Calculated properties

crystal & space group & case & theory & remark & result & experiment \\
\hline
CsCl-type MgAg & - & - & LDA & without LO-TO splitting & ω$_{max}$(Γ) 226 1/cm & - \\
CaZrGeO$_5$ & P$\bar{1}$, #2 & - & r2SCAN, averaged at 300 K & - & direction-averaged hole mass 1.84 m_0 & - \\
AlBAs2 & R3m & - & GW (G0W0 from PBE) & - & theoretical E$_g$ 1.06 eV & - \\
LaTh$_2$O$_4$N & Cm, #8 & - & HSE & - & theoretical E$_g$ 2.96 eV & - \\
GaBAsSb & R3m, #160 & - & HSE06@PBE & - & theoretical E$_g$ 1.23 eV & - \\
Mg$_2$Si & Fm$\bar{3}$m, #225 & - & PBEsol on HSE06 bands + spin-orbit coupling & doubtful & hole mobility μ$_h$ at 300 K (averaged over directions) 154.3 cm²/Vs; μ$_p$ (∥ stress, 300 K) 154.3 cm²/Vs; average hole mobility perpendicular to the stress at 300 K 154.3 cm²/Vs & hole mobility 70 cm²/(V s) (antifluorite, 298 K) \\
2H-TaTe$_2$ & - & without spin polarization & r2SCAN+rVV10 & - & mean atomic volume 27.1 Å3/atom & TaTe2 (C2/m): volume 26.32 Å³/atom (diffraction) \\
Na$_2$AgSb & Cmcm, #63 & - & r2SCAN+rVV10 & - & density 4.46 g/cm^3; signed distance to the hull of all other phases (positive above) -30 meV atom⁻¹; cohesive energy 2.48 eV atom⁻¹ & - \\
Zn(OH)$_2$ & P$\bar{3}$m1, #164 & - & r2SCAN+D4 & - & mean atomic volume 8.0 Å3/atom & Zn(OH)2 (P212121): volume 10.69 Å³/atom (diffraction) \\
GdNiIn$_2$ & Cmcm, #63 & - & r²SCAN & - & total magnetic moment per atom 1.84 Bohr magnetons per atom & - \\
Ni$_3$MnO$_4$ & R$\bar{3}$m, #166 & - & r2SCAN+U & - & total magnetic moment per atom 0.00 Bohr magnetons per atom & - \\
Mg2Cd2Se3Te & Pmm2 & - & GGA-PBE & - & compression modulus 42 GPa & - \\
FeMgSi2O6 & I4/m & - & r2SCAN+U & - & mean atomic volume 11.6 Å3/atom & - \\
ordered BeSe$_{0.5}$S$_{0.5}$ & P$\bar{4}$m2, #115 & 4:4 superlattice & GGA-PBEsol & - & density 3.453 g/cm^3; average nearest-neighbor distance 2.155 Å; unit-cell edge length a 3.530 Å; c 19.92 Å; average distance from Se to its 4 nearest neighbors 2.200 Å; average distance from S to its 4 nearest neighbors 2.122 Å & - \\
CeRuGeSi & Cmcm, #63 & - & r²SCAN & - & total magnetic moment per atom 0.00 Bohr magnetons per atom & - \\
NaLi$_2$AlH$_6$ & P$\bar{3}$, #147 & - & r²SCAN & - & signed distance to the hull of all other phases (positive above) 14 meV atom⁻¹ & - \\